Within DFT-r2SCAN, hexagonal CuNaS in P6<sub>3</sub>/mmc is found to have a crystallographic density D<sub>x</sub> of 3.71 g/cm³, an energy relative to competing phases of 12 meV atom⁻¹ and a cohesive energy per atom of 3.44 eV/atom.
rhombohedral ordered Zn<sub>0.5</sub>Hg<sub>0.5</sub>Se<sub>0.5</sub>Te<sub>0.5</sub> in R3m was studied in SevenNet-0 (machine-learned potential), where its formation enthalpy equals -0.36 eV/atom.
Within DFT-HSE06, alpha-MgLiP is found to have a calculated band-gap energy of 2.16 eV. Measurements on it find a band gap of 2.43 eV (optical).
Cs2AuI7 in I4/mmm was studied in DFT-HSE06, where its calculated band-gap energy equals 1.24 eV.
body-centered cubic strontium was studied in PET-OMAD-S (machine-learned potential), where its modulus of rigidity (Hill average) equals 8.05 GPa, its polycrystalline Young's modulus (Hill) equals 19.63 GPa, its second-order elastic constant C<sub>11</sub> equals 15.67 GPa, its second-order elastic constant C<sub>12</sub> equals 9.59 GPa, its second-order elastic constant C<sub>44</sub> equals 15.09 GPa and its largest normal-mode wavenumber at the simulation cell's Brillouin-zone center equals 104.2 cm-1. Experiment gives Sr (Fm-3m) a shear modulus of 6.03 GPa and a Young's modulus of 15.7 GPa.
MgFe2O4 in Fd-3m was studied in r2SCAN+U, where its crystallographic density D<sub>x</sub> equals 4.38 g/cm³ and its energy relative to competing phases equals 44 meV atom⁻¹. In experiments on it, the density is 4.52 g/cm³ (spinel, given as specific gravity).
B2 AuZn in Pm-3m (+1.6% biaxial strain in the (001) plane) was studied in revTPSS, where its electronic DOS in a window of about ±0.2 eV centered on the Fermi energy equals 0.230 states/eV per atom, its average band velocity magnitude at E<sub>F</sub> equals 14.82 10⁵ m/s, its unscreened plasma energy averaged over polarisation directions equals 9.529 eV, its ω<sub>p</sub> (basal plane) equals 9.555 eV, its ω<sub>p</sub> ∥ c equals 9.479 eV and its mean ρ<sub>0</sub> × λ over crystal directions equals 8.117 10⁻¹⁶ Ω m².
Within DFT-PBEsol, tetragonal AgCo<sub>2</sub>Ta in P4/mmm is found to have an average band velocity magnitude at E<sub>F</sub> of 4.216 10⁵ m/s, a modulus of rigidity (Hill average) of 108.6 GPa, a polycrystalline Young's modulus (Hill) of 281.7 GPa, a second-order elastic constant C<sub>11</sub> of 353.1 GPa, a second-order elastic constant C<sub>12</sub> of 139.1 GPa and a second-order elastic constant C<sub>13</sub> of 196.1 GPa.
tetragonal VWC in I-4m2 was studied in DFT-r2SCAN, where its B<sub>0</sub> equals 237 GPa.
Within r2SCAN+rVV10, rhombohedral TaLuC<sub>2</sub> in R-3m is found to have a net spin moment of 0.00 μB per atom.
Within DFT-PBEsol, WSiC2 in P3m1 is found to have a cell length a of 3.088 Å, a cell parameter along the c axis of 5.583 Å, a crystallographic density D<sub>x</sub> of 8.499 g/cm³ and an average nearest-neighbor distance of 1.929 Å.
Within r2SCAN+rVV10, TaPO2N2 in P4322 is found to have a formation enthalpy of -1.83 eV/atom.
Within DFT-r2SCAN, cubic Ti<sub>4</sub>C<sub>3</sub>N in Pm-3m is found to have a crystallographic density D<sub>x</sub> of 5.04 g/cm³, an energy relative to competing phases of -2 meV atom⁻¹, a cohesive energy per atom of 7.05 eV/atom and a total density of states (TDOS) at E<sub>F</sub> of 0.21 per eV per atom.
tetragonal Au<sub>2</sub>HgSiTe<sub>4</sub> in I-42m was studied in r2SCAN+rVV10, where its formation enthalpy equals -0.03 eV/atom.
tetragonal potassium tetrachloroplatinate in P4/mmm was studied in DFT-r2SCAN, where its crystallographic density D<sub>x</sub> equals 3.38 g/cm³, its energy relative to competing phases equals -6 meV atom⁻¹ and its cohesive energy per atom equals 3.38 eV/atom. Experiment gives K2PtCl4 (P4/mmm) a density of 3.38 g/cm³.
Within DFT-PBEsol, cubic AlAgPtRu in P-43m is found to have a calculated band-gap energy of 0.00 eV.